Computed values

Within DFT (r2SCAN), Ti2MoAu2 intermetallic (Cmmm, #65) is found to have an avg. Bader charge (Ti) of 1.30 e, an avg. Bader charge (Mo) of -0.98 e and an avg. Bader charge (Au) of -0.81 e.

Within DFT (r2SCAN), Ca2CuAu6 intermetallic (P-3m1, #164) is found to have an ωp of 5.32 eV, a r.m.s. Fermi speed of 7.44 ×10⁵ m/s, a figure of merit ρ0λ of 14.0 ×10⁻¹⁶ Ω m², a minimum plasma frequency of 4.73 eV, a largest principal plasma frequency of 5.60 eV and a product of resistivity and electron mean free path along the most favourable axis of 12.6 ×10⁻¹⁶ Ω m².

a film of hexagonal molybdenum ditelluride (0001) on sodium sulfide (111) was studied in r2SCAN+rVV10 with HSE06 band edges, where its Ev(MoTe2) - Ev(Na2S) equals 0.221 eV and its Ec(MoTe2) - Ec(Na2S) equals -2.16 eV.

UHSe2 (R3m, #160) was studied in r2SCAN+rVV10, where its separation of the two highest valence bands in the VBM spin channel equals 0.65 eV.

Y3Au2Ga9 intermetallic (Immm, #71) was studied in DFT (r2SCAN), where its ε2^inter(0.5 eV) equals 64, its ε2^inter(0.75 eV) equals 45, its ε2^inter(1 eV) equals 34, its ε2^inter(1.25 eV) equals 33, its ε2^inter(1.5 eV) equals 29 and its ε2^inter(2 eV) equals 31.

Within MACE-MPA-0 (machine-learned potential), Rb2SnCl4I2 (I4/mmm) (remark: without LO-TO splitting) is found to have an ω_max(Γ) of 269 cm⁻¹.

Within PET-OMat-S (machine-learned potential), CuB2O4 (C2/c, #15) (remark: not the ground state) is found to have a lowest Γ-point phonon frequency excluding acoustic modes (imaginary reported as negative) of 126.4 cm⁻¹.

δ-MoN (P63mc, #186) was studied in r2SCAN+rVV10, where its a equals 5.722 Å and its c equals 5.633 Å. Experiment gives MoN (P63mc) a = 5.725, c = 5.608 Å (hexagonal, superstructure cell with doubled axes).

the cerium uranium oxide CeU4O10 (R-3m, #166) was studied in r2SCAN+U, where its ωp equals 0.81 eV, its r.m.s. Fermi speed equals 0.80 ×10⁵ m/s, its figure of merit ρ0λ equals 95.8 ×10⁻¹⁶ Ω m², its minimum plasma frequency equals 0.16 eV, its largest principal plasma frequency equals 0.99 eV and its product of resistivity and electron mean free path along the most favourable axis equals 65.2 ×10⁻¹⁶ Ω m².

the bismuth magnesium manganese oxide BiMg2MnO6 (Cmcm, #63) was studied in r2SCAN+U, where its crystallographic density Dx equals 5.20 g/cm³.

famatinite-type In0.75Ga0.25As (I-42m, #121) (uniaxial strain ε = +1.5% along [001]) was studied in CAM-B3LYP, where its calculated min. direct gap equals 2.485 eV. In experiments on unstrained In0.75Ga0.25As (alloy, F-43m), the band gap is 0.57 eV (13 K, photoluminescence).

Within hybrid DFT (HSE06), the (102) facet of Te2O5 (P21, #4) (top layer O (out of TeO), then Te (out of TeO), O (out of 3 O), O (out of TeO), Te (out of TeO), 2 O (out of 3 O), O (out of TeO), Te (out of TeO) and 3 O, from the bulk band edges) is found to have a conduction band minimum below the vacuum level of 5.13 eV.